compound	unit cell volume (experimental) [Å³]
VSe2 (P-3m1, Z = 1, X-ray diffraction)	59.69
Rh2P (fluorite type, Fm-3m, Z = 4)	167.3
ErSnRh (P-62m, Z = 3, diffraction)	182.9
Y2C3 (Pu2C3 type, I-43d, Z = 8, polycrystal, 298 K, powder X-ray diffraction)	551
Nd2O3 (Mn2O3 type, Ia-3, Z = 16, low-temperature form)	1349
C16H13N3O3 (R3, hexagonal axes, 105 atoms per cell, 125 K, diffraction)	1054
Sr6Li2Cr2N8O (P-1, 19 atoms per cell, diffraction)	287.9
YB12 (Fm-3m, 52 atoms per cell, powder X-ray diffraction)	422.7
PrCrGe3 (P63/mmc, Z = 2, 295 K, diffraction)	186.3
NaInSe2 (R-3m, hexagonal axes, 12 atoms per cell, powder, X-ray diffraction)	285.4
Sr2ZnWO6 (Fm-3m, 40 atoms per cell, diffraction)	503.6
Pt (fcc, Fm-3m, 4 atoms per cell, 298 K)	60.42